First-principles data

Task: estimate the r2SCAN+rVV10 result for CaHI (P4/nmm).
Answer: calculated direct band gap 3.87 eV

Task: estimate the DD-r2SCANH with spin-orbit coupling result for SrAcCuH6 (Cm).
Answer: calculated bandgap 1.75 eV

Q: What does DFT (r2SCAN) give for CaYSi2 (calcium yttrium silicide) (Amm2)?
A: The magnetization M is 0.00 μB per atom.

In the lab, CsBF4 (barite type, Pnma) shows a density of 3.305 g/cm³.
Task: estimate the hybrid DFT (HSE06) result for CsBF4 (P4/nbm).
Answer: calculated direct band gap 9.48 eV, density 3.25 g cm⁻³ and E_hull (compound itself excluded from the hull) 22 meV per atom

Q: What does r2SCAN+rVV10 give for K2TeI6 (P4/mnc)?
A: The density is 4.32 g cm⁻³, the E_hull (compound itself excluded from the hull) is 15 meV per atom and the atomisation energy per atom is 2.29 eV atom⁻¹.

Q: What does DFT-PBE give for MgH2P2O5 (Fdd2)?
A: The density is 1.12 g cm⁻³ and the atomisation energy per atom is 4.68 eV atom⁻¹.

Task: estimate the DFT-PBEsol result for NaSbF6 (Fm-3m).
Answer: conduction-band effective mass 0.88 mₑ

Experimentally, MgSO4 (Pnma) has a volume of 11.30 Å³/atom (4 K, diffraction).
Q: What does r2SCAN+rVV10 give for MgSO4 (R-3)?
A: The mean atomic volume is 11.4 Å^3/atom.